Compound, Symmetry, System, Theory, Remark, Result, expt.
ordered ZnTe0.8S0.2, No. 44, S_i, HSE06, further charges may be stable, E(2-/0) - E_VBM 1.82 eV; E_CBM - E(2-/0) 0.15 eV, -
ScGa2, No. 74, -, r2SCAN, -, N(E_F) 0.51 per eV per atom, -
BaCaNb2B8, No. 71, -, BEEF-vdW, -, formation enthalpy -0.38 eV atom⁻¹, -
Ta2TiVFe2, No. 12, -, HSE06, -, DOS within ~0.4 eV of E_F 0.505 states/eV per atom; Voigt–Reuss–Hill shear modulus 95.96 GPa; Young's modulus (Voigt–Reuss–Hill average) 251.9 GPa; Poisson's ratio (Voigt–Reuss–Hill average) 0.312; v_L (polycrystal) 5.582 km s⁻¹; aggregate shear-wave velocity V_S 2.917 km s⁻¹, -
Bi3AsSe3, No. 11, p-type transport, r2SCAN+SOC, "The undoped crystal's own electrons and holes change the coefficient by 10 μV/K or more up to 10¹⁹ per cm³ at 300 K, up to 10²⁰ at 600 K and up to 10²⁰ at 900 K, and the second set's often at heavier doping and lower temperature too. Those values, of which some even have their sign reversed, hang on the gap, and on giving electrons and holes the same relaxation time. r2SCAN usually makes a gap too narrow. HSE06 gives these bands a gap of 0.04 eV", Seebeck coefficient at room temperature and a carrier concentration of 1e+18 cm⁻³ 51 uV/K; Seebeck coefficient at room temperature and a carrier concentration of 1e+19 cm⁻³ 150 uV/K; Seebeck coefficient at room temperature and a carrier concentration of 1e+20 cm⁻³ 79 uV/K; Seebeck coefficient at room temperature and a carrier concentration of 1e+21 cm⁻³ 42 uV/K, -
ZnGa2Te2Se2, P1, at 600 K, r2SCAN+rVV10, -, cutoff frequency for 50% of the phonon heat transport in 100 nm grains 43 cm⁻¹; cutoff frequency for 90% of the phonon heat transport in 100 nm grains 78 cm⁻¹, -
Na2LiAcBr6, No. 146, -, r2SCAN+rVV10, -, atomic volume 30.8 Å^3/atom, -
C32H16I2N8Sn, No. 2, -, r2SCAN+rVV10, -, formation enthalpy 0.04 eV atom⁻¹, -
LiCdPO4, No. 33, -, r2SCAN, -, slope of ω(P) for the highest-energy phonon 3.4 cm-1/GPa; mode gamma of the highest-energy phonon 0.23; modulus of volume elasticity 77 GPa, -
CsHgAlSe3(010) surface, No. 14, -, r2SCAN, -, E_surf 0.09 J/m², -
orthorhombic zinc tin nitride, No. 33, -, HSEsol, -, atomic volume 13.1 Å^3/atom, -
AmOS, No. 64, -, r2SCAN, -, electron occupation of the 6d subshell per americium atom 1.4; band center ε_6d − E_VBM of occupied Am states -4.06 eV; electron occupation of the 5f subshell per americium atom 6.3; band center ε_5f − E_VBM of occupied Am states -0.73 eV; electron occupation of the 2p subshell per oxygen atom 4.7; band center ε_2p − E_VBM of occupied O states -3.73 eV, -
Bi2TeO6, Cmce, -, TASK, -, median energy of optical transitions 8.385 eV, -
Ag2AuAlF6, No. 12, p-type transport, r2SCAN+SOC, -, maximum power factor per unit relaxation time (PF/τ) at room temperature 20 ×10¹⁰ W/(m K² s); maximum power factor per unit relaxation time (PF/τ) at 600 K 26 ×10¹⁰ W/(m K² s); maximum power factor per unit relaxation time (PF/τ) at 900 K 25 ×10¹⁰ W/(m K² s), -
Y2RhGa8, No. 123, -, r2SCAN, -, imaginary part of the interband dielectric function at 0.5 eV 51; imaginary part of the interband dielectric function at 0.75 eV 41; imaginary part of the interband dielectric function at 1 eV 37; imaginary part of the interband dielectric function at 1.25 eV 39; imaginary part of the interband dielectric function at 1.5 eV 36; imaginary part of the interband dielectric function at 2 eV 25, -
t-hafnium dioxide, -, -, r2SCAN+rVV10, -, magnetization M 0.00 Bohr magnetons per atom, -
KTlCdSnTe4(010) surface, No. 23, 8.4 Å thick, HSE06, -, surface electron affinity (EA) 3.84 eV, -
TaTcIrGa, No. 131, -, PET-OMAD-S (machine-learned potential), -, C44 113.8 GPa; Poisson's ratio (Voigt–Reuss–Hill average) 0.311; v_L (polycrystal) 5.064 km s⁻¹; aggregate shear-wave velocity V_S 2.654 km s⁻¹; Debye temperature from elastic constants 360.4 K, -
ordered GeS0.5Te1.5, No. 8, +0.8% isotropic strain within the (001) plane, r2SCAN+D3(BJ), doubtful: a label or description may not fit the structure that was computed, ε_⊥ (normal to the (001) plane) 0.130 %, -
Ca2Ni4GeSi, No. 164, -, r2SCAN, -, width of the energy range where the principal components of Re ε differ in sign 0.70 eV; avg. Im ε_inter for λ from 800 to 2500 nm 9.3, -
amorphous Sn24.4Si6.4In3O66.2, -, -, r2SCAN, a learned potential made the glass, ε_s 12.973, -
MgCdHg2S4, No. 99, -, PBEsol, -, atomic volume 19.7 Å^3/atom, -
Ca3AuGe3, No. 12, -, r2SCAN, -, reflectance at a wavelength of 450 nm 47 %; reflectance at a wavelength of 550 nm 45 %; reflectance at a wavelength of 633 nm 41 %; reflectance at a wavelength of 650 nm 40 %, -
Na7In3Se8, No. 2, -, r2SCAN+rVV10, -, atomic volume 25.8 Å^3/atom, volume 26.41 Å³/atom (diffraction)
SiSe2 (silicon(IV) selenide), No. 122, +3.6% isotropic strain within the (001) plane, r2SCAN, -, "frequency of the lowest Γ-point optical mode (negative values denote imaginary frequencies) 68.86 cm⁻¹; lattice thermal conductivity (κ_xx + κ_yy + κ_zz)/3 at room temperature 7.034 W/(m·K); lattice thermal conductivity κ_⊥ (normal to c) at room temperature 6.896 W/(m·K); lattice thermal conductivity parallel to c (300 K) 7.308 W/(m·K); mean phonon thermal conductivity κ_ph at room temperature, excluding phonon-isotope scattering 7.367 W/(m·K)", -
Mn2Te3Se, Pm, -, r2SCAN+rVV10, -, calculated energy band gap of an isolated layer 0.00 eV, -
Li2Zn2Mo2O9, No. 165, -, HSE06, -, calculated VBM–CBM gap 3.57 eV, -
Sr8Ru3N8, No. 12, -, r2SCAN, -, 44 component of the elastic stiffness tensor in Voigt notation 36.1 GPa; 55 component of the elastic stiffness tensor in Voigt notation 30.3 GPa; 66 component of the elastic stiffness tensor in Voigt notation 34.0 GPa; 15 component of the elastic stiffness tensor in Voigt notation 14.8 GPa; 25 component of the elastic stiffness tensor in Voigt notation -6.6 GPa; 35 component of the elastic stiffness tensor in Voigt notation 6.2 GPa, -
CuP2 (copper diphosphide), No. 14, "temperature: 600, bands: hse06, carriers: holes, doping: 19", strained cells' stresses (r2SCAN), -, P-wave modulus (AMSET input) 178 GPa, -
K2Pt2Zn3C6, No. 164, -, "a learned potential, on slabs that it relaxed and DFT didn't", -, "average surface energy of the equilibrium crystal shape from slabs relaxed with a machine-learned potential rather than DFT 0.62 J/m²; relative area of the predominant {hkl} family on the equilibrium crystal shape (ECS), from MLIP-optimized slabs without DFT reoptimization 71 %; flatness of the Wulff polyhedron based on surface slabs relaxed only with a machine-learned force field 4.79; equilibrium morphology elongation (slabs optimised with an ML potential, not with DFT) 1; Wulff shape sphericity (MLIP-relaxed slabs, no DFT relaxation) 0.64", -
CaRuO4, Pbcn, -, r2SCAN, -, magnetization M 0.00 Bohr magnetons per atom, -
Ag2Cd3P10, No. 160, "Se_P, at (0.18, 0.82, 0.24) on the 9b Wyckoff position", r2SCAN with HSE06 band edges, -, PL band width W(300 K) for hole capture by the 0 state 0.29 eV, -